Cd<sub>5</sub>S<sub>4</sub>Te in #156; PBEsol; E<sub>form</sub>: -0.56 eV atom⁻¹
Ba<sub>2</sub>OSe in #31, N on the O site (N<sub>O</sub>), at the chemical potential limit most favorable to the defect; r²SCAN+rVV10 with HSE06 band edges (remark: further charges may be stable); formation energy E<sub>f</sub> of the defect with charge 0 for a Fermi level at the top of the valence band: 1.21 eV; formation energy E<sub>f</sub> of the defect with charge -1 for a Fermi level at the top of the valence band: 2.55 eV
beta-gallium(II) sulfide; r²SCAN; high-frequency relative permittivity: 5.93 [observed: electronic permittivity = 6.54 (beta, hexagonal layered, single crystal, in the basal plane, 300 K, refractive index dispersion from transmission and reflection)]
KCuVOF5 in Cc; r²SCAN+U; ρ<sub>calc</sub>: 3.31 g/cm^3; ΔE vs. competing phases: 37 meV atom⁻¹
alpha-Sb<sub>5</sub>O<sub>7</sub>I; r²SCAN+rVV10; energy above the convex hull: 4 meV atom⁻¹; atomisation energy per atom: 4.07 eV atom⁻¹; ρ<sub>calc</sub>: 5.70 g/cm^3; formation enthalpy with spin-orbit coupling: -1.332 eV atom⁻¹ [observed: Sb5O7I (phase not stated): density = 5.55 g/cm³]
ScInAu<sub>2</sub>O<sub>6</sub> in #10; PBEsol; CBM effective mass: 2.59 m0
Gd2Ni8P in Amm2; r²SCAN (remark: the magnetic order is undecided); max. atomic moment: 7.05 μ_B; net magnetization: 0.99 T; magnitude of the spin polarisation P at the Fermi energy: 26 %
Ag<sub>2</sub>Te<sub>3</sub> in #166; HSE06+D3(BJ); calculated E<sub>g</sub>: 0.00 eV
C<sub>4</sub>H<sub>20</sub>N<sub>18</sub>O<sub>2</sub> in #2; r²SCAN+rVV10; energy spacing of the two uppermost valence bands: 0.10 eV
Mg<sub>2</sub>GaTaN<sub>4</sub> in #31, 600 K; r²SCAN; median free path of the heat carriers: 110 nm; median v<sub>g</sub> (heat carriers): 3.3 km/s; τ<sub>median</sub> of heat-conducting phonons: 31 ps
YRhIn<sub>2</sub> in #63; PBEsol; density of states N(E) averaged over approximately E<sub>F</sub> ± 0.4 eV: 0.547 states/eV per atom
Au<sub>2</sub>InGaSe<sub>4</sub> in #82; r²SCAN+rVV10 (remark: has imaginary modes; without LO-TO splitting); highest phonon wavenumber at q = 0 (without LO–TO splitting): 234 cm-1
Mn<sub>2</sub>InTaO<sub>6</sub> in #146; r²SCAN+U; m*<sub>DOS</sub> (electrons): 0.29 m0; conduction band effective density of states N<sub>c</sub> at 300 K: 3.9e+18 cm⁻³; energy of the next same-spin conduction band above the lowest conduction band: 0.68 eV; energy of the opposite-spin conduction band minimum above the CBM: 0.11 eV; effective hole mass: 3.9 m0; hole DOS mass m<sub>dh</sub>: 3.5 m0
BiHfTe in #166; r²SCAN+rVV10; 6s-projected local density of states at the Fermi level per eV per bismuth atom: 0.023; 6p-projected local density of states at the Fermi level per eV per bismuth atom: 0.40; 5d-projected local density of states at the Fermi level per eV per hafnium atom: 0.72; 5s-projected local density of states at the Fermi level per eV per tellurium atom: 0.011; 5p-projected local density of states at the Fermi level per eV per tellurium atom: 0.12
Ba<sub>3</sub>WO<sub>6</sub> (tribarium tungstate) in #225; HSE06; calculated E<sub>g</sub>: 4.09 eV
Ca2NiWO6 in P21/c, (10-1) surface, ending in O over O, from the bulk band edges; HSE06; surface electron affinity (EA): 3.22 eV
C<sub>12</sub>H<sub>9</sub>BrO in #9; r²SCAN+rVV10; average Bader volume of C: 10.8 Å3; average Bader volume of H: 6.5 Å3; average Bader volume of O: 14.9 Å3; average Bader volume of Br: 38.6 Å3
Ca<sub>5</sub>P<sub>4</sub> in #64; r²SCAN; CBM effective mass: 0.97 m0
KAgUSe<sub>3</sub> in #63; r²SCAN+rVV10 shifted to the HSE06 gap; refractive index n along [100] at λ = 589 nm: 2.86; n<sub>b</sub>(589 nm): 2.41; index of refraction for c-polarized light (589 nm): 2.75
CaBi<sub>2</sub>SnO<sub>6</sub> in #146; r²SCAN; high-frequency relative permittivity: 5.04; ionic contribution to the dielectric constant: 29.5; refractive index n: 2.24; birefringence δ: 0.060; reflectance in the transparent region below the gap: 0.147; electronic dipole polarizability: 20.3 Å³ per formula unit
MgAg2Ga in P4/mmm; r²SCAN; ε′(633 nm): -21; absorptive part ε<sub>2</sub> of the complex permittivity for 633 nm light: 10
Mn<sub>2</sub>Si in #194; r²SCAN; V/N: 12.6 A^3/atom
Li<sub>2</sub>TaNbO<sub>6</sub> in #146, W on the Nb site (W<sub>Nb</sub>); HSE06 (remark: further charges may be stable); 0–0 transition energy for hole capture starting from charge state 0: 4.08 eV; E<sub>rel</sub> (h⁺ capture at q = 0): 0.98 eV; mean phonon energy of the q → q + 1 hole-capture transition with q = 0: 88 meV; Huang–Rhys factor S (lower bound, hole capture, q = 0): 11.2; classical barrier for nonradiative hole capture in charge state 0: 2.46 eV; peak photon energy emitted if hole capture by the 0 charge state is radiative: 3.10 eV
Li<sub>2</sub>HfZr<sub>3</sub>N<sub>6</sub> in #8; GW (G₀W₀@PBEsol); calculated E<sub>g</sub>: 2.51 eV